DFT results

According to r²SCAN, scheelite-type ScVO4 (space group I41/a) has a dω_max/dP of 3.2 cm-1/GPa, a mode Grüneisen parameter γ(ω_max) of 0.65, a minimum of −∂ln ωi/∂ln V over modes with ωi ≥ 50 cm-1 of -0.62 and a B0 of 172 GPa. Measurements on ScVO4 (zircon, I41/amd) find a bulk modulus of 178 GPa (300 K, high-pressure powder XRD). According to r²SCAN+rVV10, TlTmTe2 (space group R-3m) has a dω_max/dP of 3.9 cm-1/GPa, a mode Grüneisen parameter γ(ω_max) of 1.00, a minimum of −∂ln ωi/∂ln V over modes with ωi ≥ 50 cm-1 of 1.0 and a B0 of 37 GPa. According to r²SCAN, Ca2SnO4 (space group Pbam) has a dω_max/dP of 4.1 cm-1/GPa, a mode Grüneisen parameter γ(ω_max) of 0.87, a minimum of −∂ln ωi/∂ln V over modes with ωi ≥ 50 cm-1 of 0.3 and a B0 of 132 GPa. As measured, Ca2SnO4 (Pbam) has a bulk modulus of 125 GPa (orthorhombic Pb2PtO4-type, 300 K, high-pressure synchrotron powder XRD). At the r²SCAN level, Sc4BiS2 (space group Cmcm) shows a dω_max/dP of 7.3 cm-1/GPa, a mode Grüneisen parameter γ(ω_max) of 1.64, a minimum of −∂ln ωi/∂ln V over modes with ωi ≥ 50 cm-1 of 0.3 and a B0 of 87 GPa.